{"formula": "CrOF", "sg": "Pca21, No. 29", "xc": "HSE", "calculated least direct gap [eV]": 4.12}
{"formula": "Tl3Al2F9", "sg": "P-3m1, No. 164", "xc": "HSE", "calculated least direct gap [eV]": 4.89}
{"formula": "GaI3", "sg": "R-3", "xc": "HSE", "calculated least direct gap [eV]": 2.16}
{"formula": "CsSb(CO3)F2", "sg": "P1, No. 1", "xc": "r²SCAN", "calculated least direct gap [eV]": 4.70}
{"formula": "orthorhombic perovskite SrPbO3", "xc": "HSE", "calculated least direct gap [eV]": 1.38, "calculated band gap with spin-orbit coupling [eV]": 1.36, "lab value": "band gap 1.76 eV (optical)"}
{"formula": "RaSrHf2O6", "sg": "Cmcm, No. 63", "xc": "GGA-PBEsol", "calculated least direct gap [eV]": 3.77}
{"formula": "spinel Mg2GeO4", "xc": "HSE", "calculated least direct gap [eV]": 5.25, "density [g/cm³]": 4.39, "energy above competing phases [meV/atom]": -32, "lab value": "density 4.389 g/cm³ (spinel, single crystal, 298 K); Mg2GeO4 (spinel, Fd-3m): optical gap 5.1 eV (film, spectroscopic ellipsometry)"}
{"formula": "ScBrCl4", "sg": "C2/c", "xc": "r²SCAN+rVV10", "calculated least direct gap [eV]": 2.31}
{"formula": "Sr2NbSbO6", "sg": "R3, No. 146", "xc": "r²SCAN", "calculated least direct gap [eV]": 3.37}
{"formula": "BaY2S4", "sg": "Cmcm, No. 63", "xc": "HSE", "calculated least direct gap [eV]": 2.45}
{"formula": "PBr3", "sg": "Pnma, No. 62", "xc": "PBE+D3", "calculated least direct gap [eV]": 3.09}
{"formula": "Th3Pt3Bi4", "sg": "I-43d, No. 220", "xc": "HSE", "calculated least direct gap [eV]": 1.14}
{"formula": "Cs2Co2O5", "sg": "P321", "xc": "r²SCAN+U", "calculated least direct gap [eV]": 1.76}
{"formula": "GaBF4", "sg": "I-42m, No. 121", "xc": "HSE", "calculated least direct gap [eV]": 6.15}
{"formula": "BiHfSbO6", "sg": "P312", "xc": "r²SCAN", "calculated least direct gap [eV]": 2.95}
{"formula": "LiCuO2", "sg": "C2/m, No. 12", "xc": "HSE06+D3", "calculated least direct gap [eV]": 2.83, "density [g/cm³]": 4.84}